First-principles data

crystal  space group  method  calculated Eg [eV]  experiment
B1 rubidium chloride  -  PBE0@PBE  7.10  band gap 8.5 eV
SnGeTeSe  Pm  GW (G0W0 from PBE)  0.52  -
cesium niobate (CsNbO₃)  C2/m  HSE06 hybrid DFT  4.33  -
BiC₂O₃  C2/m  HSE06 hybrid DFT  3.40  -